Calculated properties

rev-vdW-DF2 gives a freestanding sheet of Si3H (space group P-3m1) (2-layer) a calculated smallest direct gap of 1.380 eV.
rSCAN predicts that antifluorite rubidium sulfide (space group Fm-3m) (+2.25% uniaxial deformation along [001]) (remark: doubtful) has a hole conductivity effective mass (directional harmonic mean) of 2.721 m0.
r²SCAN predicts that Ho2O2Te (space group I4/mmm) has an E_f of -3.30 eV/atom.
PBEsol predicts that TaVP (space group Pnma) has a mass per unit volume of 10.72 g/cm^3 and a D(EF) of 0.63 per eV per atom.
PBEsol gives a TiAl2(001) slab (space group Cmcm) (d_slab = 9.4 Å) a nearest-neighbor distance averaged over all atoms of 2.711 Å, a slab thickness between the outermost nuclei of 7.553 Å and a minimum distance between any two atoms of 2.678 Å.
HSE06 gives radium carbonate (space group P63mc) a net spin moment of 0.00 μB per atom.
HSEsol predicts that CsLuSn2Se6 (space group P1) has a calculated band gap Eg of 2.54 eV.
PBEsol predicts that YAlSi (space group Cmcm) has a net spin moment of 0.00 μB per atom.
r²SCAN gives Li2ZnGe (space group F-43m) a mass per unit volume of 4.45 g/cm^3 and an E_coh per atom of 2.49 eV/atom. When Li2ZnGe (low-temperature β, Li2ZnSi type, P-3m1) is measured, the density is 3.77 g/cm³ (X-ray density, X-ray diffraction).
GW (G₀W₀@PBE) predicts that rhombohedral germanium selenide (space group R3m) (remark: doubtful: the step to a band edge, which was taken from another method's bands, may not hold here) has a calculated band gap Eg of 0.22 eV. As measured, GeSe (Pnma) has a band gap of 1.13 eV (single crystal, room-temperature absorption).
r²SCAN predicts that Sm2Th3O9 (space group I-4m2) has a mass per unit volume of 8.73 g/cm^3 and an E_hull (compound itself excluded from the hull) of 62 meV per atom.
r²SCAN+rVV10 gives Ag2ZnCl6 (space group C222) a transparency bandwidth above the lowest plasmon energy of 2.02 eV, a width of the spectral range with hyperbolic behavior of 1.53 eV, a chroma of 17, a color coordinate L* of 66, a color coordinate a* of -2 and a CIE b* of 17.
r²SCAN gives TiW2 (space group I4/mmm) a cell volume per atom of 15.9 A^3/atom.
PBE gives hydrogen silsesquioxane (space group P321) a cell volume per atom of 18.2 A^3/atom. As measured, H2Si2O3 (R-3) has a volume of 12.79 Å³/atom (100 K, diffraction).
PBEsol predicts that c-boron phosphide (+2% uniaxial deformation along [111]) has an isotropic shear modulus μ (Hill approximation) of 159.5 GPa, an E_Hill of 358.5 GPa, a strain energy Es of 5.698 meV per atom, an axial stress under uniaxial loading (tensile positive) of 7.863 GPa and a νH of 0.124. As measured, unstrained BP (F-43m) has a shear modulus of 136 GPa, a Young's modulus of 362 GPa (polycrystal, nanoindentation) and a Poisson's ratio of 0.19.
r²SCAN gives Sr3Sc2O5Cl2 (space group I4/mmm) a high-frequency relative permittivity of 3.64, a frequency of the lowest Γ-point optical mode of 5 cm-1, a max. Gamma-point phonon frequency (incl. LO/TO splitting) of 816 cm-1 and a lowest polar phonon frequency of 5 cm-1.
r²SCAN+rVV10 gives thallium bismuth telluride (space group R-3m) a static dielectric constant of 95.3.
r²SCAN gives Na7LiO4 (space group R3m) a dn_avg/dP of -4.77 10⁻³ per GPa, a maximum stress-optic constant C of 7.07 per TPa, a maximum M2 (longitudinal acoustic mode) of 2.28 10⁻¹⁵ s³/kg and a maximum Brillouin figure of merit n⁷p²/(ρv) of 74.7 10⁻⁹ m² s/kg.
r²SCAN gives Ca2TiO4 (space group P21/c) a mass per unit volume of 3.67 g/cm^3, an E_hull (compound itself excluded from the hull) of 24 meV per atom and an E_coh per atom of 6.25 eV/atom.
r²SCAN+rVV10 gives LiAg2O4 (space group P2/m) a net spin moment of 0.00 μB per atom.
PBE+U predicts that K2MnCo2O4 (space group Cc) has a maximum local spin moment of 4.520 Bohr magnetons.
r²SCAN+rVV10 gives thallium tungstate (space group C2) an E_f of -1.76 eV/atom. As measured, Tl2WO4 (phase not stated) has a formation enthalpy of -1159 kJ/mol (298 K).
PET-OMAD-S (machine-learned potential) gives hexagonal close-packed titanium (-1.2% (0001) biaxial strain) a lowest zone-center optical phonon frequency (negative if imaginary) of 126.0 cm-1.
r²SCAN+rVV10 predicts that TcSe2O6 (space group Imm2) has an energy per unit area required to peel a layer from the bulk of 27.4 meV/Å^2.
HSE06@PBE gives BaSrCl4 (space group P4/mmm) a calculated band gap Eg of 6.50 eV.
PBEsol gives molybdenum dioxide (space group Pm) an E_f of -1.86 eV/atom. As measured, MoO2 (monoclinic, P21/c) has a formation enthalpy of -589 kJ/mol.
r²SCAN gives LiCuZr2S4 (space group C2/m) an E_f of -1.47 eV/atom.
HSE06 predicts that Li2CaTa2O7 (space group I4/mmm) has a net spin moment of 0.00 μB per atom.
r²SCAN predicts that FeCoSi (space group Pnma) has a maximum atomic magnetic moment μ_max of 2.60 Bohr magnetons, a Js of 1.20 T, an abs(P(EF)) of 45 % and a lowest energy among non-FM spin configurations, referenced to FM of 37 meV per magnetic atom.
PET-OMat-S (machine-learned potential) gives ScGaAl2N4 (space group R3m) a lowest zone-center optical phonon frequency (negative if imaginary) of 119.6 cm-1, an average lattice thermal conductivity at room temperature of 8.577 W m⁻¹ K⁻¹, a lattice thermal conductivity perpendicular to the c axis at room temperature of 10.20 W m⁻¹ K⁻¹ and an isotopically pure lattice thermal conductivity κ_pure at room temperature, averaged over x, y and z of 8.600 W m⁻¹ K⁻¹.
r²SCAN gives LaPdSn (space group P-62m) an electrical resistivity due to phonon scattering at room temperature in the direction of highest conductivity, calculated with r²SCAN of 31.78 μΩ-cm, a resistivity anisotropy ρ_max/ρ_min (r2SCAN) of 1.95, a phonon contribution to the resistivity at 77 K (Ziman formula, r2SCAN meta-GGA) of 9.71 μΩ-cm, a r2SCAN phonon-limited TCR at room temperature of 0.34 % per K, a Drude transport lifetime τtr at room temperature of 23.8 fs and an intraband plasma energy at the r2SCAN level of 2.09 eV.
r²SCAN gives AlSnO(BO3) (space group Pnma) an E_f of -2.54 eV/atom.